DFT results

With DFT (r2SCAN), we obtain for La₂Pt₅Ge [No. 8] a DOS at the Fermi level of 0.40 per eV per atom. Calculations on Re₂SeS₃ [No. 2] with r2SCAN+rVV10 yield an elastic stiffness C11 of 253 GPa, an elastic stiffness C12 of 50.0 GPa, an elastic stiffness C13 of 13.4 GPa, an elastic stiffness C22 of 251 GPa, an elastic stiffness C23 of 13.1 GPa and an elastic stiffness C33 of 40.5 GPa. With LAK, we obtain for CoRhPt₄ [No. 65] (remark: doubtful) a formation energy per atom of -0.18 eV per atom. With DFT (r2SCAN), we obtain for ScIr2SiB [I4mm] a formation energy per atom of -0.93 eV per atom. With r2SCAN+U, we obtain for CeFe₂F₈ [No. 8] an E_hull of 53 meV/atom and a calculated density of 4.65 g/cm^3. Calculations on VFeIrNi [No. 47] (+1% biaxial strain in the (001) plane, other dimensions held) with DFT (PBEsol) (remark: doubtful) yield a net magnetization of 0.41 μ_B/atom. With DFT (r2SCAN), we obtain for La₇Ir₃ [No. 186] an absorption cross section per unit volume of a small sphere in water from 400 to 700 nm of 18 μm²/μm³ and an absorption cross section per unit volume of a small sphere in water from 700 to 1350 nm of 5.1 μm²/μm³. Calculations on CrRuFeAl [No. 216] with DFT (r2SCAN) yield a density of states N(E) averaged over approximately EF ± 0.2 eV of 0.773 states/eV per atom, an avg. Fermi velocity vF of 2.051 10⁵ m/s, an electron spin polarization in an energy window around EF of -40.50 % and a highest spin magnetic moment among all atomic sites of 2.350 μ_B. Calculations on amorphous La59Hf29Al12 oxide with r2SCAN+rVV10 (remark: a learned potential made the glass) yield a site-averaged Al Born charge of 2.75 e, a site-averaged Hf Born charge of 4.73 e, a site-averaged La Born charge of 4.12 e and a site-averaged O Born charge of -2.50 e. With MACE-MPA-0 (machine-learned potential), we obtain for Mg₂Y₂AgAu₃ [No. 107] a mean atomic volume of 21.0 Å³/atom. With a dielectric-dependent hybrid+SOC, we obtain for β-AlIn0.5Ga0.5O3/β-Al0.75In0.25GaO3 on β-AlIn0.5Ga0.5O3(010) (remark: this method failed a lab check: barrier for holes) a VBO (β-AlIn₀.₅Ga₀.₅O₃ relative to β-Al₀.₇₅In₀.₂₅GaO₃) of -0.109 eV. Calculations on ilmenite NiTiO₃ [No. 148] with PET-OMat-S (machine-learned potential) (remark: not the ground state) yield a mean atomic volume of 10.4 Å³/atom. Experimentally, it has a volume of 10.08 Å³/atom (diffraction). With DFT (r2SCAN), we obtain for MnP-type IrSi (100) (Si-terminated, with 2 Ir beneath) a surface relaxation Δz of the outer Si atoms (relative to the slab center, outward positive) of -0.18 angstrom. Calculations on Sr3SeS2 [P-3m1] with r2SCAN+rVV10 yield a valence-band hole effective mass within the ab plane of 0.86 m0 and a m*h,∥c of 1.3 m0. With DFT (r2SCAN), we obtain for BaMgF4 [Cmc21] (at 300 K) a lattice thermal conductivity κL of 1.6 W/m·K, a lattice thermal conductivity without isotope scattering of 1.7 W/m·K, a lattice thermal conductivity at a grain size of 100 nm of 1.3 W/m·K, a thermal diffusivity of the lattice of 0.66 mm²/s, an isochoric heat capacity per unit volume of 2.48 MJ/(m³ K) and an anharmonic linewidth/frequency (heat-capacity-weighted, %) of 6.1. With DFT (r2SCAN), we obtain for EuIr2 [Fd-3m] an interband ε2 at 0.5 eV of 71, an interband ε2 at 0.75 eV of 55, an interband ε2 at 1 eV of 54, an interband ε2 at 1.25 eV of 42, an interband ε2 at 1.5 eV of 51 and an interband ε2 at 2 eV of 38. Calculations on SrBi₂O₆ [No. 162] with hybrid DFT (HSE06) yield an electronic part of the relative permittivity (εel) of 3.83, a refractive index of 1.96, a birefringence Δn of 0.308, a below-bandgap Fresnel reflectance of 0.105 and an αel of 16.7 Å³ per formula unit. Calculations on PtP₂ [No. 58] (at 300 K) with DFT (r2SCAN) yield a lattice thermal conductivity κL of 77 W/m·K, a lattice thermal conductivity without isotope scattering of 80 W/m·K, a lattice thermal conductivity at a grain size of 100 nm of 25 W/m·K, a thermal diffusivity of the lattice of 36 mm²/s, an isochoric heat capacity per unit volume of 2.14 MJ/(m³ K) and an anharmonic linewidth/frequency (heat-capacity-weighted, %) of 0.18. In the lab, PtP2 (Pa-3) shows a thermal conductivity of 0.26 W/(cm K), or 26 W/(m K) (polycrystal, 300 K, hot-pressed). With DFT (r2SCAN), we obtain for Ti₃Co₂Ga₃ [No. 189] a calculated density of 6.87 g/cm^3, an E_compound − E_competing phases of 42 meV/atom, a crystal binding energy relative to isolated atoms of 4.48 eV per atom and a density of states at the Fermi level of 0.44 per eV per atom. With r2SCAN+U, we obtain for MnSe₂O₅ [No. 60] an rms vibrational amplitude of manganese along a single axis at T = 298 K of 0.096 angstrom, an rms vibrational amplitude of selenium along a single axis at T = 298 K of 0.096 angstrom and an rms vibrational amplitude of oxygen along a single axis at T = 298 K of 0.123 angstrom. Calculations on ZrPt₂Cu [No. 59] with DFT (r2SCAN) yield a real part of the relative permittivity at 633 nm of 5.1 and an imaginary dielectric function ε2(633 nm) of 24. With DFT (r2SCAN), we obtain for CaMg₃Au [No. 11] (remark: elastically unstable) an elastic stiffness C11 of 62.9 GPa, an elastic stiffness C12 of 20.0 GPa, an elastic stiffness C13 of 36.2 GPa, an elastic stiffness C22 of 72.6 GPa, an elastic stiffness C23 of 23.9 GPa and an elastic stiffness C33 of 84.9 GPa. With r2SCAN+U and HSE06, we obtain for NiMnV₄O₁₂ [No. 5] an elastic stiffness C11 of 107 GPa, an elastic stiffness C12 of 47.6 GPa, an elastic stiffness C13 of 43.6 GPa, an elastic stiffness C22 of 87.8 GPa, an elastic stiffness C23 of 37.3 GPa and an elastic stiffness C33 of 114 GPa. Calculations on TaO₂(100)/PbS(100) with r2SCAN+rVV10 yield a minimum interfacial distance of 2.34 angstrom.